{"formula": "ScCu6Ga4", "sg": "P-6m2", "xc": "r²SCAN", "E_f [eV/atom]": -0.2}
{"formula": "orthorhombic BiPaCl8 (bismuth protactinium chloride)", "sg": "Pnma", "xc": "rev-vdW-DF2", "E_f [eV/atom]": -1.6}
{"formula": "orthorhombic BiAlO3 (bismuth aluminum oxide)", "sg": "Pcca", "xc": "r²SCAN", "E_f [eV/atom]": -2.3}
{"formula": "orthorhombic Li-Bi compound Li4Bi3", "sg": "Immm", "xc": "vdW-DF3-opt2", "E_f [eV/atom]": -0.4}
{"formula": "rhombohedral KLi2NpI6 (potassium lithium neptunium iodide)", "sg": "R3", "xc": "r²SCAN+rVV10", "E_f [eV/atom]": -1.4}
{"formula": "orthorhombic Ca2GeS4", "sg": "Ama2", "xc": "r²SCAN", "E_f [eV/atom]": -1.6}
{"formula": "Sc2In2N3", "sg": "P-3m1", "xc": "r²SCAN", "E_f [eV/atom]": -0.9}
{"formula": "trigonal Ag6Mn3Cl14 (silver manganese chloride)", "sg": "P3", "xc": "r²SCAN+U", "E_f [eV/atom]": -1.0}
{"formula": "monoclinic AlHfBO5", "sg": "P21/c", "xc": "r²SCAN", "E_f [eV/atom]": -3.2}
{"formula": "monoclinic Au-Sn compound Au7Sn", "sg": "C2/m", "xc": "r²SCAN", "E_f [eV/atom]": 0.0}
{"formula": "tetragonal Sc-Cd-Sn compound ScCd2Sn", "sg": "P4/mmm", "xc": "r²SCAN", "E_f [eV/atom]": -0.4}
{"formula": "tetragonal Ta-Pt-Al compound TaPtAl", "sg": "I4mm", "xc": "SOGGA", "E_f [eV/atom]": -0.7}
{"formula": "tetragonal LiCr(TeO3)2", "sg": "I-42d", "xc": "r²SCAN+U", "E_f [eV/atom]": -1.7}
{"formula": "TaCrRh6", "sg": "P4/mmm", "xc": "r²SCAN", "E_f [eV/atom]": -0.4}
{"formula": "orthorhombic Sc3CuZn2CdSi2", "sg": "Amm2", "xc": "GGA-PBEsol", "E_f [eV/atom]": -0.6}
{"formula": "monoclinic V2P5O16", "sg": "P2/c", "xc": "r²SCAN+U", "E_f [eV/atom]": -2.5}
{"formula": "orthorhombic La2Ga3Ge4 (lanthanum gallium germanide)", "sg": "Cmce", "xc": "r²SCAN", "E_f [eV/atom]": -0.5}
{"formula": "monoclinic SiO2", "sg": "P21/c", "xc": "r²SCAN", "E_f [eV/atom]": -3.0, "expt.": "SiO2 (phase not stated): formation enthalpy = -911 kJ/mol, or -3.15 eV/atom (298 K, crystalline)"}
{"formula": "trigonal ordered Rb0.5Na0.5ZnSb", "sg": "P-3m1", "xc": "PET-OMat-S (machine-learned potential)", "E_f [eV/atom]": -0.3}
{"formula": "Sc3ZrO", "sg": "P4/mmm", "xc": "r²SCAN+rVV10", "E_f [eV/atom]": -1.2}
{"formula": "tetragonal MgCN2", "sg": "I-42d", "xc": "PET-OMat-S (machine-learned potential)", "E_f [eV/atom]": -0.6, "expt.": "MgCN2 (R-3m): formation enthalpy = -61 kcal/mol (298 K)"}
{"formula": "beta-Na2S2", "xc": "rVV10", "E_f [eV/atom]": -0.9, "expt.": "formation enthalpy = -398 kJ/mol (powder, 298.15 K, experimental value quoted from the National Bureau of Standards tables)"}
{"formula": "monoclinic ordered CsHg0.75Zn0.25InTe3", "sg": "C2/c", "xc": "r²SCAN", "E_f [eV/atom]": -0.7}
{"formula": "orthorhombic Mg-Sn-Bi compound Mg6Sn5Bi", "sg": "Immm", "xc": "PET-OMat-S (machine-learned potential)", "E_f [eV/atom]": -0.1}